AlB2-type vanadium diboride (VB2) [P6/mmm, #191] (under +4.5% shear between [0001] and [1-100]) was studied in PBEsol+DMFT, where its electronic heat capacity coefficient γ equals 3.582 mJ/(mol K²). Measurements on VB2 (P6/mmm) find a Sommerfeld coefficient of 3.99 mJ/(mol K²) (from the heat capacity, on a strongly textured, nearly single-crystalline sample).

Within r2SCAN, La2RhAu3Ga4 [P-4m2] is found to have an energy above hull of 27 meV/atom, a cohesive energy of 4.26 eV/atom, a states at Fermi level of 0.54 per eV per atom, an unenhanced Sommerfeld coefficient of 12.7 mJ/(mol K²), a density of 10.24 g/cm³ and a formation energy with spin-orbit coupling of -0.793 eV/atom.

Within r2SCAN, Hf2NiCu3In2 [P3m1] is found to have an energy above hull of 17 meV/atom, a cohesive energy of 4.50 eV/atom, a states at Fermi level of 0.34 per eV per atom, an unenhanced Sommerfeld coefficient of 6.40 mJ/(mol K²), a density of 10.7 g/cm³ and a formation energy with spin-orbit coupling of -0.269 eV/atom.

monoclinic ZnRhB4C16N16 [C2/m, #12] was studied in a learned potential, harmonic, at constant volume, without any electrons' part, on a structure that the potential relaxed and DFT didn't, where its harmonic heat capacity at 298 K by a learned potential equals 608 J/(mol K).

Cu9GaAl2 [P4/mmm] was studied in r2SCAN, where its energy above hull equals 9 meV/atom, its cohesive energy equals 3.91 eV/atom, its states at Fermi level equals 0.29 per eV per atom, its unenhanced Sommerfeld coefficient equals 8.3 mJ/(mol K²) and its density equals 7.96 g/cm³.

tetragonal CoNi3Ga4 [I4/mmm, #139] was studied in r2SCAN, where its energy above hull equals 46 meV/atom, its cohesive energy equals 4.08 eV/atom, its states at Fermi level equals 0.31 per eV per atom, its unenhanced Sommerfeld coefficient equals 5.84 mJ/(mol K²) and its density equals 8.93 g/cm³.

Within r2SCAN, orthorhombic CeIr3Si2 [Imma, #74] is found to have an energy above hull of 27 meV/atom, a cohesive energy of 6.80 eV/atom, a states at Fermi level of 0.53 per eV per atom, an unenhanced Sommerfeld coefficient of 7.50 mJ/(mol K²), a density of 13.06 g/cm³ and a formation energy with spin-orbit coupling of -1.001 eV/atom.

CaCrP2O7 [P-1] was studied in r2SCAN+U, where its isochoric heat capacity (50 K) equals 26 J/(mol K), its isochoric heat capacity (100 K) equals 75 J/(mol K), its isochoric heat capacity (200 K) equals 141 J/(mol K), its isochoric heat capacity (298 K) equals 180 J/(mol K), its isochoric heat capacity (600 K) equals 238 J/(mol K) and its isochoric heat capacity (1000 K) equals 258 J/(mol K).